DFT results

[r²SCAN] titanium trialuminide (TiAl3) [I4/mmm]: Cp at 300 K = 89.2 J/(mol K), gravimetric heat capacity (T = 300 K) = 0.691 J/g·K, electronic contribution to the heat capacity = 0.8 J/(mol K)
[r²SCAN] YNi₄As₂ [P4₂/mnm]: Cp at 300 K = 171.5 J/(mol K), gravimetric heat capacity (T = 300 K) = 0.362 J/g·K, electronic contribution to the heat capacity = 3.5 J/(mol K)
[r²SCAN] Ti₃Cu₃O [Fd3̄m]: Cp at 300 K = 161.7 J/(mol K), gravimetric heat capacity (T = 300 K) = 0.461 J/g·K, electronic contribution to the heat capacity = 3.5 J/(mol K)
[r²SCAN] full-Heusler Ru₂MnGe: Cp at 300 K = 95.2 J/(mol K), gravimetric heat capacity (T = 300 K) = 0.289 J/g·K, electronic contribution to the heat capacity = 1.6 J/(mol K)
[r²SCAN] TiW [Fd3̄m]: Cp at 300 K = 49.0 J/(mol K), gravimetric heat capacity (T = 300 K) = 0.211 J/g·K, electronic contribution to the heat capacity = 1.8 J/(mol K)
[r²SCAN] Fe₃Ge [Pm3̄m]: Cp at 300 K = 95.2 J/(mol K), gravimetric heat capacity (T = 300 K) = 0.396 J/g·K, electronic contribution to the heat capacity = 1.2 J/(mol K)
[r²SCAN] WC-type ruthenium monoboride (RuB): Cp at 300 K = 37.8 J/(mol K), gravimetric heat capacity (T = 300 K) = 0.338 J/g·K, electronic contribution to the heat capacity = 0.4 J/(mol K)
[r²SCAN] TaRu₇ [P6̄m2]: Cp at 300 K = 195.2 J/(mol K), gravimetric heat capacity (T = 300 K) = 0.220 J/g·K, electronic contribution to the heat capacity = 5.6 J/(mol K)
[r²SCAN] BaRu4Sb12 [Im-3]: Cp at 300 K = 420 J/(mol K), gravimetric heat capacity (T = 300 K) = 0.209 J/g·K, electronic contribution to the heat capacity = 7 J/(mol K)
[r²SCAN] MoB [I41/amd]: Cp at 300 K = 37.6 J/(mol K), gravimetric heat capacity (T = 300 K) = 0.353 J/g·K, electronic contribution to the heat capacity = 0.4 J/(mol K) [lab value: heat capacity 39.4 J/(mol K) (polycrystal, 298.16 K, drop calorimetry)]
[r²SCAN] WCoP₂ [P6₃/mmc]: Cp at 300 K = 88.0 J/(mol K), gravimetric heat capacity (T = 300 K) = 0.289 J/g·K, electronic contribution to the heat capacity = 1.2 J/(mol K)
[r²SCAN] Cr2N [P-31m]: Cp at 300 K = 60.9 J/(mol K), gravimetric heat capacity (T = 300 K) = 0.517 J/g·K, electronic contribution to the heat capacity = 0.9 J/(mol K) [lab value: heat capacity 69 J/(mol K) (294 K, approximate)]
[r²SCAN] Ti₅Ge₃O [P6₃/mcm]: Cp at 300 K = 207.0 J/(mol K), gravimetric heat capacity (T = 300 K) = 0.437 J/g·K, electronic contribution to the heat capacity = 3.6 J/(mol K)
[r²SCAN] Co [Fm-3m]: Cp at 300 K = 23.6 J/(mol K), gravimetric heat capacity (T = 300 K) = 0.401 J/g·K, electronic contribution to the heat capacity = 0.5 J/(mol K) [lab value: Co (α): heat capacity 24.8 J/(mol K) (298 K)]
[r²SCAN] Ti₂Ge₃Si [Pmma]: Cp at 300 K = 139.8 J/(mol K), gravimetric heat capacity (T = 300 K) = 0.409 J/g·K, electronic contribution to the heat capacity = 1.2 J/(mol K)
[r²SCAN] GeV₄S₈ [F4̄3m]: Cp at 300 K = 290 J/(mol K), gravimetric heat capacity (T = 300 K) = 0.544 J/g·K, electronic contribution to the heat capacity = 1 J/(mol K)